| formula | space group | case | observed | theory | remark | result |
|---|---|---|---|---|---|---|
| rhombohedral Al2C3N6 | No. 167 | S_N, in equilibrium with the host's decomposition products | - | r²SCAN with HSE06 band edges | - | formation energy with Fermi level at valence band top (charge +1) 0.10 eV; formation energy with Fermi level at valence band top (charge 0) 2.88 eV; formation energy with Fermi level at valence band top (charge -1) 5.37 eV; formation energy with Fermi level at valence band top (charge -2) 9.75 eV; formation energy with Fermi level at valence band top (charge -3) 13.79 eV |
| triclinic Cl8Cu2RbTh | No. 2 | - | - | r²SCAN+U+rVV10 | - | energy above hull 105 meV/atom; density 3.68 g/cm³; formation energy with spin-orbit coupling -1.646 eV/atom |
| Pnma PdGe(111) on Cmcm KCuO2(010) | - | - | - | r²SCAN+rVV10 | this method failed a lab check: work of separation | work of separation 0.54 J/m² |
| sodium peroxide (10-10) (P-62m)/gallium antimonide (110) (F-43m) | - | - | - | r²SCAN+rVV10 with HSE06 band edges | - | valence offset (film less substrate) -2.51 eV; conduction offset (film less substrate) 0.85 eV |
| orthorhombic MoReS8W2 | No. 44 | Sb_W, 1/4 substitution | - | PBEsol+DMFT | - | largest lasting moment of a d shell in the paramagnet 0.150 μB; largest instantaneous moment of a d shell 1.736 μB |
| orthorhombic scandium(III) phosphate | No. 63 | - | ScPO4 (I41/amd): band gap = 7.2 eV | DFT-HSE06 | - | calculated least direct gap 5.62 eV; calculated band gap with spin-orbit coupling 5.43 eV |
| hexagonal Al5W | No. 182 | - | - | r²SCAN with spin–orbit coupling | The undoped crystal's own electrons and holes change the coefficient by 10 μV/K or more up to 10²¹ per cm³ at 300 K, up to 10²¹ at 600 K and up to 10²¹ at 900 K, and the second set's often at heavier doping and lower temperature too. Those values, of which some even have their sign reversed, hang on the overlap, and on giving electrons and holes the same relaxation time. HSE06 gives these bands no gap | undoped conductivity over relaxation time (300 K) 330 ×10¹⁸ per Ω m s; undoped conductivity over relaxation time (600 K) 330 ×10¹⁸ per Ω m s; undoped conductivity over relaxation time (900 K) 320 ×10¹⁸ per Ω m s |
| LaCoAs2 | Cmmm | - | - | DFT-r2SCAN | - | states at the Fermi level per eV per atom of its element (La 5d) 0.41; states at the Fermi level per eV per atom of its element (La 4f) 0.093; states at the Fermi level per eV per atom of its element (Co 3d) 0.68; states at the Fermi level per eV per atom of its element (As 4s) 0.016; states at the Fermi level per eV per atom of its element (As 4p) 0.24 |
| demicheleite-(I) (BiSI) | Pnma | at 600 K | - | r²SCAN+rVV10 | - | lattice thermal conductivity 0.60 W/(m K); isotopically pure lattice thermal conductivity 0.60 W/(m K); lattice thermal conductivity in 100 nm grains 0.54 W/(m K); lattice thermal diffusivity 0.45 mm²/s; isochoric heat capacity 1.33 MJ/(m³ K); heat capacity weighted anharmonic linewidth percent of frequency 5.0 |
| tetragonal GaMoO4 | No. 109 | - | - | r²SCAN+U | - | density 5.99 g/cm³; energy above competing phases 20 meV/atom |
| rhombohedral potassium acid fluoride | No. 166 | - | KHF2 (I4/mcm): volume = 13.68 Å³/atom (diffraction) | DFT-PBEsol | - | volume 17.0 Å³ per atom |
| cubic GaLiPtTi | No. 215 | - | - | TPSS | - | density of states within about 0.4 eV of the Fermi level 0.429 states/eV per atom; energy relative to the F-43m order 223.9 meV/atom |
| monoclinic GaNbO5Pb | No. 15 | - | - | DFT-r2SCAN | - | volume 13.9 Å³ per atom |
| (111)-oriented cubic Ir3Si7 surface | No. 229 | terminated by a half layer of Si, with Ir3Si3 beneath | - | DFT-r2SCAN | - | work function 4.71 eV |
| tetragonal Ge2PtYZn | No. 119 | - | - | DFT-r2SCAN | - | wavelength (dip in reflectance) 510 nm; reflectance (dip in reflectance) 46 % |
| tetragonal MoPt7 | No. 139 | neutral V_Mo, 40-atom supercell | - | LDA (VWN) | - | density of states within about 0.4 eV of the Fermi level 1.116 states/eV per atom |
| amorphous Si70N19H11 at 2.304 g/cm³ | - | - | - | r²SCAN+rVV10 | a learned potential made the glass; this method failed its lab check; its conductivities tend to be low | Allen-Feldman thermal conductivity at 300 K 0.707 W/(m K); thermal diffusivity at 300 K 0.405 mm²/s |
| MgNiSn2O6 | R3 | spins alternating (10-10) planes | - | r²SCAN50 | - | volume 10.8 Å³ per atom |
| monoclinic AuRhS2 | No. 15 | - | - | r²SCAN with spin–orbit coupling | - | valence spin splitting 0.00 meV; valence spin splitting coefficient α 0.00 eV Å; conduction spin splitting 0.00 meV; conduction spin splitting coefficient α 0.00 eV Å |
| La3N2Se | P-3m1 | - | - | DFT-r2SCAN | - | daylight through a 10 nm film 82 %; width of hyperbolic range 0.54 eV; mean interband ε2 from 800 to 2500 nm 7.4 |
| orthorhombic Mn2PPd8 | No. 71 | - | - | DFT-r2SCAN | - | field gradient Vzz (Mn) -1.03 ×10²¹ V/m²; field gradient's asymmetry (Mn) 0.24; quadrupole coupling size (Mn) 8.19 MHz; highest NQR line (Mn) 2.43 MHz; field gradient Vzz (P) 5.43 ×10²¹ V/m²; field gradient's asymmetry (P) 0.41 |
| rhombohedral Ag4AsS8Y3 | No. 166 | - | - | DFT-r2SCAN | - | electron density of states mass 0.61 m_e; effective density of conduction states at 300 K 1.2e+19 per cm³; distance to the next conduction band 1.58 eV; hole mass 0.55 m_e; hole density of states mass 2.4 m_e; effective density of valence states at 300 K 9.5e+19 per cm³ |
| BaAu2S2 | I41/amd | - | - | full matrix elements in PBEsol, on HSE06's bands | - | electron mobility from full matrix elements 37 cm²/(V s) |
| triclinic BiKO6PbTe | No. 1 | - | - | DFT-r2SCAN | - | density 7.08 g/cm³; energy above competing phases -1 meV/atom; cohesive energy 3.91 eV/atom |